First-principles data

GdMnO3 in Pnma by a Pourbaix diagram (r2SCAN+U, with tabulated energies of ions and oxides) -> maximum fraction of atoms other than O and H dissolved or released as gas at pH 0 between 1.23 and 1.8 V 100 %, volume of oxygen-bearing solid products relative to the original volume at the maximum Pourbaix decomposition energy (pH 0, 1.23 to 1.8 V) 0.0, max. ΔG_pbx (pH 0, 1.23 to 1.8 V) 0.61 eV atom⁻¹